Reported measurements

When Pr2Mn3Cu9P7 (P-6, Z = 1, 173 K, X-ray diffraction) is measured, the unit cell volume is 310.3 Å³. Researchers measured CSe4Br2 (Pna21, Z = 4, diffraction) and found that its unit cell volume is 751.1 Å³. Researchers measured K2NaAlF6 (cubic Fm3m elpasolite, Fm-3m, Z = 4, X-ray diffraction) and found that its unit cell volume is 535.2 Å³. When SrZn13 (Fm-3c, 112 atoms per cell, diffraction) is measured, the unit cell volume is 1834 Å³. Researchers measured TaCr2 (MgZn2 type (C14), P63/mmc, Z = 4) and found that its unit cell volume is 170.3 Å³. When LiMn2O4 (spinel, Fd-3m, Z = 8, powder) is measured, the unit cell volume is 550.7 Å³. When Mg3P2O8 (P21/c, Z = 2, diffraction) is measured, the unit cell volume is 285.8 Å³. Researchers measured Ag3SbS3 (R3c, hexagonal axes, Z = 6, 299 K, powder XRD) and found that its unit cell volume is 922.2 Å³.